Simulation summary

SevenNet-l3i5 (machine-learned potential) predicts that CaZn$_{2}$Sb$_{2}$ (#164) has a volume of 26.2 Å3/atom. Experiment gives CaZn2Sb2 (P-3m1) a volume of 25.50 Å³/atom (diffraction).
DFT (PBE) predicts that GaAs has a volume of 24.0 Å3/atom. Experimentally, it has a volume of 22.59 Å³/atom (diffraction).
DFT (PBEsol) predicts that Au5Sn (R32) has a volume of 17.9 Å3/atom. In the lab, it shows a volume of 17.88 Å³/atom (diffraction).
r²SCAN+U predicts that AgMnFeO$_{4}$ (#10) has a formation energy per atom of -1.41 eV atom⁻¹.
Boltzmann equation in r²SCAN gives RbNa2CuO2 (Pnnm) (temperature: 300) a κ$_{l}$,avg (300 K, phonon BTE, r2SCAN) of 1.63 W/m-K.
DFT (PBE) predicts that hcp Sc (#194) (at 1.5 GPa) has a bulk resistivity × MFP, basal plane of 13.80 10⁻¹⁶ Ω m² and a product of resistivity and electron mean free path along the c direction of 5.133 10⁻¹⁶ Ω m².
r2SCAN meta-GGA predicts that AuNi$_{2}$Si (#225) has a D$_{calc}$ of 11.34 g/cc, an average nearest-neighbour interatomic distance of 2.535 angstrom, a lattice parameter a of 5.854 angstrom and a mean distance between the gold site and the 8 closest atoms of 2.535 angstrom.
optB88-vdW gives a two-dimensional (2D) nanosheet of CdI2-type HfS$_{2}$ (1 layer) an energy of cleavage of 0.45 J/m2.
DFT (PBE) predicts that BeZnS$_{2}$ (#115) has a m$_{h}$* (harmonic average over directions) of 0.450 m0, a Hill shear modulus of 45.71 GPa, a Hill-averaged Young's modulus of 111.3 GPa, a second-order elastic constant C$_{11}$ of 128.2 GPa and a second-order elastic constant C$_{12}$ of 8.76 GPa.
r2SCAN meta-GGA predicts that WReCo$_{2}$Si$_{2}$ (#44) has a D$_{calc}$ of 12.80 g/cc, an atomization energy per atom of 6.04 eV atom⁻¹ and an electronic density of states at the Fermi level N(E$_{F}$) of 0.53 per eV per atom.
DFT (PBEsol) gives HfNb$_{3}$N$_{4}$ (#187) an electron-phonon resistivity at 300 K of 24.3 micro-ohm cm.
a symmetry test for piezoelectricity predicts that BaMg(CO3)2 (R-3m) has a magnitude of d$_{33}$ along [001] of 0.0 pC/N, a maximum electromechanical coupling coefficient k_t² of 0.0 %, a d$_{33}$,max of 0.0 pC/N, a largest e$_{33}$ over all crystal orientations of 0.00 C/m2, a maximum longitudinal piezoelectric voltage coefficient of 0 mV m/N and a piezoelectric d coefficient for hydrostatic loading of 0.0 pC/N.
r²SCAN+rVV10 predicts that P$_{4}$O$_{7}$ (#14) has a calculated lowest direct bandgap of 4.30 eV.
r2SCAN meta-GGA predicts that Mn$_{2}$TlSbSe (#107) has a D$_{calc}$ of 6.42 g/cc and an atomization energy per atom of 3.18 eV atom⁻¹.
DFT (PBEsol) predicts that PtTe (#187) (on the lattice of ZrTe) has a density of states within about 0.2 eV of the Fermi energy of 0.682 states/eV per atom, an average electron speed at the Fermi level of 4.940 10⁵ m/s, an intraband plasma frequency ω$_{p}$ (isotropic average) of 5.647 eV, a ħω_p,ab of 5.424 eV, a Drude plasma frequency for light polarized along c of 6.068 eV and a direction-averaged ρλ of 9.677 10⁻¹⁶ Ω m².
PET-OMat-S (machine-learned potential) gives W$_{3}$Mo$_{5}$ (#35) a Hill shear modulus of 122.9 GPa, a Hill-averaged Young's modulus of 319.1 GPa, a Hill-averaged Poisson ratio of 0.299, a longitudinal wave speed c$_{L}$ in a polycrystal of 5.646 km/s, a shear sound speed (polycrystalline) of 3.025 km/s and a Debye characteristic temperature from elastic data of 399.6 K.